Calculated properties

compound  space group  case  method  volume [A^3/atom]  experiment
Al3N2As  P3m1  -  DFT-PBE  14.1  -
MoTeSe  P3m1  -  r2SCAN+rVV10  23.1  -
Ba4Lu2Ti2O11  R-3m  -  DFT-HSE06  16.3  -
LaBeO(BO3)  P3  -  DFT-r2SCAN  10.8  -
ordered Ga0.5Al0.5P  P3m1  (0001) biaxial strain, ε = -2%  DFT-r2SCAN  19.9  -
ordered Sc0.5Ga0.5N  P3m1  under 5 GPa pressure  DFT-PBEsol  12.4  -
antiperovskite Ti3InC  Pm-3m  -  DFT (LDA)  14.4  -
Cu3Au-type TiIr3  -  -  DFT-PBEsol  14.1  volume 14.36 Å³/atom (diffraction)